First-principles data

Within r2SCAN with HSE06 band edges, a Cu_Al center in 2H-CuAlO2 (remark: further charges may be stable) is found to have a relaxation energy (electron capture at charge 0) of 0.35 eV, a mean phonon energy (electron capture at charge 0) of 62 meV and a lower bound on the Huang Rhys factor (electron capture at charge 0) of 5.6.
Within r2SCAN+rVV10 with HSE06 band edges, the P-3m1 AgScSe2(10-14)/P4/nmm AgLaOS(103) interface is found to have a valence offset (film less substrate) of 0.82 eV and a conduction offset (film less substrate) of -0.22 eV.
tetragonal Hf2MnIr in P4/mmm, #123 was studied in DFT-r2SCAN, where its field gradient's asymmetry (Hf) equals 0.00, its field gradient Vzz (Mn) equals 3.35 ×10²¹ V/m² and its field gradient's asymmetry (Mn) equals 0.00.
Within DFT-r2SCAN, monoclinic Sr3AlGe3 in C2/m, #12 is found to have a states at the Fermi level per eV per atom of its element (Sr 4d) of 0.26, a states at the Fermi level per eV per atom of its element (Al 3p) of 0.13, a states at the Fermi level per eV per atom of its element (Ge 4s) of 0.022 and a states at the Fermi level per eV per atom of its element (Ge 4p) of 0.13.
Zn2Mn3O8 in P63mc was studied in r2SCAN+U and HSE06 (remark: signs depend on the cell's orientation), where its piezoelectric strain coefficient (d15) equals 0.3 pC/N, its piezoelectric strain coefficient (d31) equals 0.5 pC/N and its piezoelectric strain coefficient (d33) equals 0.1 pC/N.
Within DFT-r2SCAN, orthorhombic Mg3HgO4 in Cmmm, #65 is found to have an electron Frohlich coupling of 1.44, an electron polaron binding of 95 meV, an electron polaron mass of 0.35 m_e, a hole Frohlich coupling of 3.74, a hole polaron binding of 256 meV and a mean longitudinal polar phonon of 65 meV.
Within DFT-PBEsol, monoclinic BiAlO3 in P2_1/m, #11 is found to have a bulk modulus of 73 GPa.
tetragonal Ti2RuCu in P4/mmm, #123 was studied in DFT-r2SCAN, where its plasma frequency equals 4.20 eV, its rms Fermi velocity equals 3.12 ×10⁵ m/s, its resistivity times mean free path equals 9.46 ×10⁻¹⁶ Ω m², its lowest plasma frequency equals 4.06 eV, its highest plasma frequency equals 4.46 eV and its resistivity times mean free path along best axis equals 8.38 ×10⁻¹⁶ Ω m².
Within r2SCAN+U, triclinic V4O3F9 in P1, #1 is found to have an effective density of valence states at 300 K of 5.6e+20 per cm³, a distance to the next valence band of its spin of 0.10 eV and a distance to the valence top of the other spin of 2.48 eV.
Within DFT-r2SCAN, orthorhombic Hf6MoZn5 in Cmmm, #65 is found to have a phonon-limited resistivity at 300 K along the best direction in r2SCAN of 43.66 μΩ cm.
Within DFT-r2SCAN, Mg5Pt6Ga in Immm is found to have a plasma frequency of 6.39 eV, a rms Fermi velocity of 11.2 ×10⁵ m/s, a resistivity times mean free path of 13.9 ×10⁻¹⁶ Ω m², a lowest plasma frequency of 5.24 eV, a highest plasma frequency of 7.95 eV and a resistivity times mean free path along best axis of 8.95 ×10⁻¹⁶ Ω m².
Within DFT-r2SCAN, monoclinic BaAu2Al3 in C2/m, #12 is found to have a states at the Fermi level of 0.39 per eV per atom.
tetragonal TiNi5P in P4/mmm, #123 was studied in DFT-r2SCAN, where its mean Bader charge (Ti) equals 1.48 e, its mean Bader charge (Ni) equals -0.22 e and its mean Bader charge (P) equals -0.38 e.
orthorhombic TaVGe2 in Pbam, #55 was studied in PET-OMat, harmonic, on a structure that the potential relaxed and DFT didn't, where its lowest optical phonon at Γ (negative if imaginary) by a learned potential equals 48 cm⁻¹, its highest phonon at Γ without the LO shift by a learned potential equals 344 cm⁻¹, its lowest phonon among the waves that double the cell (negative if imaginary) by a learned potential equals 41 cm⁻¹, its most imaginary phonon (negative, or 0 if there is none) by a learned potential equals 0 cm⁻¹, its top of the phonon spectrum by a learned potential equals 345 cm⁻¹ and its mean phonon frequency by a learned potential equals 181 cm⁻¹.
Within DFT (LDA), tetragonal LaScCuSi2 in I-4m2, #119 is found to have a density of states within about 0.2 eV of the Fermi level of 0.541 states/eV per atom.
Within r2SCAN+rVV10, triclinic NiS2F2 in P-1, #2 is found to have a shear modulus of 22.5 GPa, a Young's modulus of 57.6 GPa, a Poisson ratio of 0.28, a density of 3.64 g/cm³, a hydrostatic bulk modulus of 36.3 GPa and a universal anisotropy index of 4.8.
Within DFT-r2SCAN, trigonal Pb3Ga3Ge2SbO14 in P321, #150 is found to have a hole mass (in the ab plane) of 2.1 m_e and a hole mass (along c) of 2.5 m_e.
monoclinic C17H16O2 in P2_1, #4 was studied in r2SCAN+rVV10, where its electron effective mass equals 13.00 electron masses.
the Cmc2_1 BaZnF4(010)/I-42d CuBS2(110) interface was studied in r2SCAN+rVV10, where its work of separation equals 0.26 J/m², its shortest distance across equals 2.87 Å and its interface dipole equals 0.14 eV.
Within DFT-HSE06, a random alloy of ZnSnSb0.5As1.5 in I-42d is found to have a calculated band gap with spin-orbit coupling of 0.44 eV and a calculated gap bowing of 0.79 eV.
monoclinic Zn(IO3)(OH) in Cc, #9 was studied in DFT-HSE06, where its electronic permittivity equals 3.14, its refractive index equals 1.77, its birefringence equals 0.086, its reflectance below the gap equals 0.078 and its electronic polarisability equals 9.58 Å³ per formula unit.
tetragonal NdAgAs2 in P4/nmm, #129 was studied in DFT-r2SCAN, where its permittivity at 633 nm (ε1) equals 4.5 and its permittivity at 633 nm (ε2) equals 12.
Within r2SCAN+rVV10, amorphous Hf55Mg40La5 oxide (remark: a learned potential made the glass; this method failed its lab check; its conductivities tend to be low) is found to have a Allen-Feldman thermal conductivity (600 K) of 0.982 W/(m K).
Within DFT-r2SCAN, rhombohedral Ca4ScHf3As8 in R-3m, #166 is found to have a formation energy of -1.37 eV per atom.
Within DFT-r2SCAN, tetragonal Fe2Co in I4/mmm, #139 is found to have a reflectance (450 nm) of 50 %, a reflectance (550 nm) of 51 %, a reflectance (633 nm) of 53 % and a reflectance (650 nm) of 54 %.
Within RPBE, monoclinic Li9MgIrPd7In6 in P2, #3 (remark: +2.57 eV and +2.38 eV on other faces) is found to have an adsorption energy of C by RPBE of 2.30 eV.
Within r2SCAN+rVV10, orthorhombic FeBi3 in Pnma, #62 is found to have a density of 10.42 g/cm³, an energy above competing phases of 167 meV/atom, a cohesive energy of 2.97 eV/atom and a states at Fermi level of 0.49 per eV per atom.
Within AM05, fluorite CdF2 in Fm-3m, #225 is found to have a volume of 12.9 Å³ per atom. As measured, CdF2 (Fm-3m) has a volume of 13.03 Å³/atom (diffraction).
LuCoIrGe2 in I-4m2 was studied in DFT-r2SCAN, where its lattice constant a equals 3.992 Å, its lattice constant c equals 10.16 Å, its density equals 11.71 g/cm³, its mean distance to the nearest neighbour equals 2.525 Å, its shortest distance from Co to its first shell of neighbours equals 2.386 Å and its longest distance from Co to its first shell of neighbours equals 2.386 Å.
trigonal Ca3Sn2As2Se2 in P-3m1, #164 was studied in r2SCAN+rVV10, where its formation energy equals -1.39 eV per atom.
SrTcO3 in Pnma was studied in DFT-r2SCAN, where its rms displacement along one axis at 298 K (Sr) equals 0.082 Å, its rms displacement along one axis at 298 K (Tc) equals 0.051 Å and its rms displacement along one axis at 298 K (O) equals 0.086 Å.
orthorhombic Ir2RhPt in Pmm2, #25 was studied in r2SCAN+SOC, where its volume equals 14.3 Å³ per atom.